formula, source, volume of the unit cell
"ScRuSi (orthorhombic Co2P-type (TiNiSi-type), Pnma, 12 atoms per cell, 300 K, powder XRD)", lab-measured, "191.2 Å³, or 15.94 Å³ per atom"
"MgB2 (P6/mmm, Z = 1, polycrystal, undoped Fe-sheathed tape, minor MgO, XRD)", lab-measured, "29.05 Å³, or 9.68 Å³ per atom"
"Cu2ZnSnSe4 (I-4, Z = 2, 295 K, neutron powder Rietveld refinement)", lab-measured, "367.9 Å³, or 22.99 Å³ per atom"
"AlAs (cubic, F-43m, Z = 4)", lab-measured, "178.5 Å³, or 22.32 Å³ per atom"
"LiH4C5SNO3 (P-1, Z = 4, 293 K, diffraction)", lab-measured, "658.3 Å³, or 10.97 Å³ per atom"
"LiLaTiO4 (P4/nmm, 14 atoms per cell, diffraction)", lab-measured, "171.9 Å³, or 12.28 Å³ per atom"
"K3AuSe2 (R-3c, hexagonal axes, Z = 6, diffraction)", lab-measured, "1242 Å³, or 34.49 Å³ per atom"
"Cs2Mo6Te6 (Tl2Mo6Se6 type, P63/m, Z = 1, single crystal, X-ray diffraction)", lab-measured, "405.4 Å³, or 28.96 Å³ per atom"
"TlV2AgO6 (C2/c, 40 atoms per cell, diffraction)", lab-measured, "625.4 Å³, or 15.63 Å³ per atom"
"Ce2Zn3Ge6 (Cmcm, 44 atoms per cell, 293 K, diffraction)", lab-measured, "876.3 Å³, or 19.92 Å³ per atom"
"VBe12 (I4/mmm, 26 atoms per cell)", lab-measured, "223.1 Å³, or 8.58 Å³ per atom"
"NdH9C6O9F6 (P-1, Z = 2, 293 K, diffraction)", lab-measured, "686.8 Å³, or 11.08 Å³ per atom"